Computed values

| crystal | symmetry | case | theory | result | measured |
|---|---|---|---|---|---|
| Cu2O | Pn-3m | at 16 GPa | GGA-PBEsol | lowest zone-center optical phonon frequency (negative if imaginary) 49.65 cm⁻¹ | - |
| tetragonal PbTiO3 | P4mm | at 8 GPa | GGA-PBEsol | lowest zone-center optical phonon frequency (negative if imaginary) 47.73 cm⁻¹; average κ_L at room temperature 4.668 W m-1 K-1; phonon thermal conductivity perpendicular to the c-axis at room temperature 5.264 W m-1 K-1; lattice thermal conductivity in the c direction at room temperature 3.475 W m-1 K-1; average lattice thermal conductivity of the isotopically pure crystal at room temperature 4.683 W m-1 K-1 | PbTiO3 (P4mm) at ambient pressure: thermal conductivity 2 W/(m K) (single crystal) |
| cubic TiH₂ | - | at p = 4 GPa | GGA-PBEsol | lowest zone-center optical phonon frequency (negative if imaginary) 1201 cm⁻¹ | - |
| ceria (CeO₂) | Fm-3m | (001) plane strained biaxially by +1% | GGA-PBEsol | lowest zone-center optical phonon frequency (negative if imaginary) 268.0 cm⁻¹ | - |
| hexagonal WC | P-6m2 | +2.25% biaxial strain in the (10-10) plane, other dimensions held | GGA-PBEsol | lowest zone-center optical phonon frequency (negative if imaginary) 517.7 cm⁻¹; e-ph coupling constant 0.168; electronic mean free path ℓ at room temperature 23.56 nm | - |
| BaSr2Nb3O9 | P4/mmm | - | SevenNet-0 (machine-learned potential) | lowest zone-center optical phonon frequency (negative if imaginary) 56.86 cm⁻¹ | - |
| YSc₂GaN₄ (yttrium scandium gallium nitride) | Cmmm | - | GGA-PBEsol | lowest zone-center optical phonon frequency (negative if imaginary) 59.21 cm⁻¹ | - |
| Li₂O (lithium oxide) | Fm-3m | (001) plane strained biaxially by -2% | GGA-PBEsol | lowest zone-center optical phonon frequency (negative if imaginary) 474.2 cm⁻¹; average κ_L at room temperature 25.35 W m-1 K-1; lattice thermal conductivity in the c direction at room temperature 26.25 W m-1 K-1; average lattice thermal conductivity of the isotopically pure crystal at room temperature 26.34 W m-1 K-1 | - |
| ordered Mg₀.₅Zn₀.₅O | R3m | - | PET-MAD-S 1.6 (machine-learned potential) | lowest zone-center optical phonon frequency (negative if imaginary) 120.9 cm⁻¹ | - |
| Cu-Ag-Al compound Cu₂AgAl | Fm-3m | - | MACE-MPA-0 (machine-learned potential) | lowest zone-center optical phonon frequency (negative if imaginary) 133.0 cm⁻¹ | - |
| AlB2-type YB₂ | - | - | r2SCAN meta-GGA | lowest zone-center optical phonon frequency (negative if imaginary) 351.6 cm⁻¹; phonon-limited basal-plane resistivity at room temperature 14.16 uOhm cm; c-axis electron-phonon resistivity at room temperature 15.65 uOhm cm; e-ph coupling constant 0.413; electronic mean free path ℓ at room temperature 9.730 nm | resistivity 39 μΩ cm (single crystal, in the basal plane, 293 K), resistivity 39 μΩ cm (300 K) |
| TiAlN₂ (titanium aluminum nitride) | P-4m2 | - | GGA-PBEsol | lowest zone-center optical phonon frequency (negative if imaginary) 251.0 cm⁻¹ | - |